Computed values

Q: What does HSE06 give for Rb2Zn3O4 (space group Ibam)?
A: The calculated smallest direct band-gap energy Eg,dir is 3.51 eV.

Task: estimate the HSE06 result for EuGa2Te4 (space group Cccm).
Answer: calculated smallest direct band-gap energy Eg,dir 0.91 eV
Experiment gives EuGa2Te4 (Imma) a band gap of 1.1 eV (powder, 295 K, diffuse reflectance).

Q: What does HSE06+D3 give for MoKrI3 (space group P63/mmc)?
A: The calculated smallest direct band-gap energy Eg,dir is 2.67 eV and the density ρ is 5.07 g/cc.

Q: What does HSE06 give for LiMgAlF6 (space group R3)?
A: The calculated smallest direct band-gap energy Eg,dir is 10.28 eV.

Task: estimate the HSE06 result for LaBiOSe2 (space group P4/nmm).
Answer: calculated smallest direct band-gap energy Eg,dir 1.05 eV

Task: estimate the HSE06 result for SbB3O6 (space group C2).
Answer: calculated smallest direct band-gap energy Eg,dir 5.85 eV

Q: What does r2SCAN give for CsIrSe2 (space group P-3m1)?
A: The calculated smallest direct band-gap energy Eg,dir is 1.50 eV.

Task: estimate the HSEsol result for NbS4 (space group P-1) (no spin).
Answer: calculated smallest direct band-gap energy Eg,dir 1.61 eV and density ρ 2.94 g/cc
As measured, NbS4 (amorphous) has a density of 3.38 g/cm³ (mechanochemically prepared powder, gas pycnometry).

Q: What does HSE06 give for Tl4SnTe3 (space group I4/mcm)?
A: The calculated smallest direct band-gap energy Eg,dir is 0.22 eV.

Task: estimate the HSE06 result for CsCu2I3 (space group Cmcm).
Answer: calculated smallest direct band-gap energy Eg,dir 3.21 eV

Task: estimate the HSE06 result for RbAuSnPo3 (space group P4cc).
Answer: calculated smallest direct band-gap energy Eg,dir 1.13 eV

Task: estimate the HSE06 result for Si3N4 (space group Pbam).
Answer: calculated smallest direct band-gap energy Eg,dir 4.71 eV
In experiments on Si3N4 (c (cubic), Fd-3m), the band gap is 4.8 eV.